First-principles data

## Mg2Si (space group Fm-3m)
DFT (r2SCAN) results
volume: 21.1 Å^3/atom
experimental value: volume 21.22 Å³/atom (diffraction)

## V2GeSn (space group Pmm2)
PET-OMAD-S (machine-learned potential) results
volume: 18.8 Å^3/atom

## Ga4BNP4 (space group Cm)
DFT-PBEsol results
volume: 16.3 Å^3/atom

## RbKTi4W10Bi2 (space group P4mm)
r2SCAN+rVV10 results
volume: 21.1 Å^3/atom

## beta-MoB2
PET-OMat-S (machine-learned potential) results
volume: 9.2 Å^3/atom
experimental value: MoB2 (P6/mmm): volume 8.27 Å³/atom (diffraction)

## Rb2SeI4 (space group I4/mmm, no. 139)
r2SCAN+rVV10 results
volume: 44.8 Å^3/atom

## Cu4MnSe4 (space group I-42m)
HSEsol results
volume: 19.1 Å^3/atom

## ordered Ba2GaTa0.125Nb0.875O6 (space group P3m1, no. 156)
DFT (r2SCAN) results
volume: 13.4 Å^3/atom

## Cu2As2O7 (space group C2/c, no. 15)
r2SCAN+U results
volume: 12.5 Å^3/atom
experimental value: volume 12.40 Å³/atom (293 K, diffraction)

## Cr2TiSe4 (space group C2/m, no. 12)
DFT-PBEsol results
volume: 18.7 Å^3/atom

## MoNi4 (space group I4/m, no. 87), (001) biaxial strain, ε = -1.5%
DFT-PBEsol results
volume: 11.1 Å^3/atom
experimental value: unstrained MoNi4 (I4/m): volume 11.66 Å³/atom (diffraction)

## Sr2Ca2SO3 (space group Imm2, no. 44)
DFT-PBEsol results
volume: 17.9 Å^3/atom

## half-Heusler TiPtGe, (001) biaxial strain, ε = -1.6%
mBEEF results
volume: 17.0 Å^3/atom

## Co4Pd (space group R-3m, no. 166), FM spin arrangement
DFT-PBEsol results
volume: 11.4 Å^3/atom

## C8H16O6S4Sn (space group C2/c, no. 15)
r2SCAN+rVV10 results
volume: 10.8 Å^3/atom

## TiTaVO6 (space group I41md, no. 109)
r2SCAN+U results
volume: 10.9 Å^3/atom

## ScTi4N4 (space group I4/m, no. 87)
DFT (r2SCAN) results
volume: 10.9 Å^3/atom

## Y5AgSeS3 (space group Cm, no. 8)
DFT (r2SCAN) results
volume: 22.7 Å^3/atom

## GaIn2As2Sb (space group I-4m2, no. 119)
DFT (LDA) results
volume: 27.4 Å^3/atom

## TiCo2Cu (space group P4/mmm, no. 123)
DFT (LDA) results
volume: 11.0 Å^3/atom

## Ta6AgAu3 (space group Amm2, no. 38)
PET-OMat-S (machine-learned potential) results
volume: 17.9 Å^3/atom

## Hf3CoRh2Bi3 (space group I-4m2)
DFT (r2SCAN) results
volume: 20.9 Å^3/atom

## BaBe2Si2O7 (space group Pmn21, no. 31)
r2SCAN0 results
volume: 11.0 Å^3/atom
experimental value: volume 11.16 Å³/atom (293 K, diffraction)

## TiNbO4 (space group Pnc2, no. 30)
r2SCAN+U results
volume: 11.3 Å^3/atom